The atomic electron affinity of europium is 0.12 eV.

The atomic electron affinity of zinc is not positive, as its atom forms no stable anion.

What is the atomic electron affinity of lithium? It is 0.62 eV.

The atomic electron affinity of iridium is 1.56 eV.

Lutetium has an atomic electron affinity of 0.24 eV.

The measured atomic electron affinity of tantalum is 0.33 eV.

Radon has no positive atomic electron affinity: its atomic anion is unbound.

Iron has an atomic electron affinity of 0.15 eV.

The atomic electron affinity of the platinum atom is 2.13 eV.

The atomic electron affinity of nitrogen is not positive, as its atom forms no stable anion.